Simulation summary

AlB2InO6 (space group R-3); evGW0; calculated band gap: 7.42 eV
NbAs (niobium monoarsenide) (space group Pnma); MGGAC; calculated band gap: 0.00 eV; vs measured: NbAs (I41md): band gap 0 eV (a metal, no gap)
MoWIr6Ge8 (molybdenum tungsten iridium germanide) (space group R3), pressure: 8 GPa; BEEF-vdW; calculated band gap: 0.00 eV
ZnTi intermetallic (space group P-6m2); HSE12; calculated band gap: 0.00 eV
As2FeH6NO8 (space group P-1); HSE06; calculated band gap: 3.73 eV
PdCrO4 (palladium chromium oxide) (space group Cmmm); r2SCAN; calculated band gap: 0.23 eV
BiCuS (bismuth copper sulfide) (space group P1); HSE06; calculated band gap: 0.13 eV
Co4RuGa5 intermetallic (space group P4/mmm); r2SCAN; calculated band gap: 0.00 eV
cobalt(II) aluminate spinel; GW (G₀W₀@r2SCAN); calculated band gap: 5.03 eV; vs measured: CoAl2O4 (Fd-3m): band gap 3.9 eV (powder, nanostructure, diffuse reflectance)
MgGa2HfO6 (magnesium gallium hafnium oxide) (space group R3), under uniaxial strain of +3% in the [0001] direction; DD-r2SCANH; calculated band gap: 6.22 eV
GeLu2Ni2Si (space group P-6m2); HSE06; calculated band gap: 0.00 eV
C2H6Se6 (space group P2_1/c), under uniaxial strain of -1.5% in the [010] direction; HSE06+D3; calculated band gap: 1.38 eV
MgZn4S5 (space group R3m); LDA; calculated band gap: 2.25 eV
CsAlS3 (cesium aluminum sulfide) (space group Cc); HSE06; calculated band gap: 3.64 eV
BeZn2Se3 (space group P3m1); PBEsol+D3; calculated band gap: 1.78 eV
ScAuPb5 (space group P4/mmm); HSE06; calculated band gap: 0.00 eV
Cs8Au3Cl4 (cesium gold chloride) (space group C2/m); r2SCAN+rVV10; calculated band gap: 0.00 eV
Dy3NiGaS7 (space group P63); r2SCAN (remark: 4f levels left out); calculated band gap: 1.60 eV
As2Pd3S6 (space group R3); HSE06; calculated band gap: 1.83 eV
Sm(NH2SO3)3·2H2O (space group P-1); HSE06 (remark: 4f levels left out); calculated band gap: 7.53 eV
molybdenite (moly disulfide) (space group P6_3/mmc); r2SCAN+rVV10; calculated band gap: 1.01 eV
BaCa2MgO8Si2 (space group P-3); HSE06; calculated band gap: 6.94 eV
LaMnAs (lanthanum manganese arsenide) (space group P4/nmm); BEEF-vdW; calculated band gap: 0.00 eV
Ag2Al2S3Te (space group C2); r2SCAN; calculated band gap: 2.07 eV